Calculated properties

Compound & Symmetry & System & Functional & Remark & Result & experiment \\
\hline
famatinite-type Cu$_{3}$SbSe$_{4}$ & - & - & PBE+D3 & - & energy of formation -0.11 eV per atom & formation enthalpy -178.6 kJ/mol (powder, 298 K, EMF) \\
CaZr(SO$_{4}$)$_{3}$ & R3c, rhombohedral & N$_{\mathrm{O}}$, site 18b at 0.19 0.45 0.32 & r2SCAN with HSE06 band edges & - & zero phonon line (electron capture at charge 0) 3.46 eV; relaxation energy (electron capture at charge 0) 1.58 eV; mean phonon energy (electron capture at charge 0) 82 meV; lower bound on the Huang Rhys factor (electron capture at charge 0) 19.3; classical barrier to nonradiative capture (electron capture at charge 0) 0.56 eV; emission peak if radiative (electron capture at charge 0) 1.88 eV & - \\
Hf2Ta3Ge4 & P21/c & - & r2SCAN & - & mean Bader charge (Hf) 1.45 e; mean Bader charge (Ta) 0.81 e; mean Bader charge (Ge) -1.33 e & - \\
Ca2Pt2Al & C2/c & - & r2SCAN & - & volume 21.3 Å³ per atom & - \\
Sc$_{2}$Ti$_{2}$Sn$_{2}$N & I4/mmm, tetragonal & - & r2SCAN & - & plasma frequency 2.29 eV; rms Fermi velocity 2.33 ×10⁵ m/s; resistivity times mean free path 24.3 ×10⁻¹⁶ Ω m²; lowest plasma frequency 2.27 eV; highest plasma frequency 2.32 eV; resistivity times mean free path along best axis 24.1 ×10⁻¹⁶ Ω m² & - \\
C$_{12}$H$_{12}$ClCuN$_{5}$O$_{6}$ & P$\bar{1}$, triclinic & - & r2SCAN+rVV10 shifted to the HSE06 gap & - & refractive index at 589 nm (at 4° from c) 1.51; refractive index at 589 nm (at 37° from a) 1.85; refractive index at 589 nm (at 57° from b) 2.01 & - \\
Cu$_{2}$InGaTe$_{4}$ & I$\bar{4}$2m, tetragonal & - & r2SCAN + spin-orbit coupling & The undoped crystal's own electrons and holes change the coefficient by 10 μV/K or more up to 10¹⁸ per cm³ at 300 K, up to 10¹⁹ at 600 K and up to 10²⁰ at 900 K, and the second set's often at heavier doping and lower temperature too. Those values, of which some even have their sign reversed, hang on the gap, and on giving electrons and holes the same relaxation time. r2SCAN usually makes a gap too narrow. HSE06 gives these bands a gap of 0.62 eV & undoped Seebeck coefficient with scattering by density of states (300 K) -246 μV/K; undoped Seebeck coefficient with scattering by density of states (600 K) -171 μV/K; undoped Seebeck coefficient with scattering by density of states (900 K) -140 μV/K & - \\
CaCu$_{6}$Ga$_{2}$ & P4/mmm, tetragonal & - & r2SCAN & - & states at the Fermi level per eV per atom of its element (Ca 3d) 0.35; states at the Fermi level per eV per atom of its element (Cu 3d) 0.10; states at the Fermi level per eV per atom of its element (Ga 4s) 0.052; states at the Fermi level per eV per atom of its element (Ga 4p) 0.52 & - \\